First-principles data

compound & space group & case & experimental value & functional & result \\
\hline
double perovskite WNiBa₂O₆ & - & - & - & PBEsol & Poisson's ratio (Hill average) 0.284; longitudinal speed of sound in a polycrystal 5.595 km/s; transverse speed of sound in a polycrystal 3.074 km/s; elastic Debye temperature 435.6 K \\
Zn₂Pd₉Hf & P4/mmm & - & - & r2SCAN & shear modulus 51.5 GPa; Young's modulus 141 GPa; Poisson ratio 0.37; density 11.7 g/cm³; hydrostatic bulk modulus 174 GPa; universal anisotropy index 1.7 \\
Ba3Mn2WO9 & P-3m1 & - & - & r2SCAN+U & site moments (Mn) 3.55 μB \\
Ni₂AuSi & I4/mcm & - & - & r2SCAN & formation energy -0.2 eV per atom \\
stannite SnMgCu₂Se₄ & - & at 300 K & - & r2SCAN & lattice thermal conductivity 4.7 W/(m K); isotopically pure lattice thermal conductivity 4.8 W/(m K); lattice thermal conductivity in 100 nm grains 2.0 W/(m K); lattice thermal diffusivity 2.9 mm²/s; isochoric heat capacity 1.64 MJ/(m³ K); heat capacity weighted anharmonic linewidth percent of frequency 2.7 \\
InLaBa₂Te₄ & P2/m & - & - & r2SCAN+rVV10 shifted to the HSE06 gap & refractive index at 589 nm (at 4° from a) 3.07; refractive index at 589 nm (along b) 3.18; refractive index at 589 nm (nearly perpendicular to the ab plane) 3.29 \\
Mo₉V₂Ti & Immm & - & - & PBEsol & formation energy -0.1 eV per atom \\
GaAu & I4/mcm & - & GaAu (Pnma): band gap = 0 eV (a metal, no gap) & r2SCAN & theoretical band gap with spin-orbit coupling 0.00 eV \\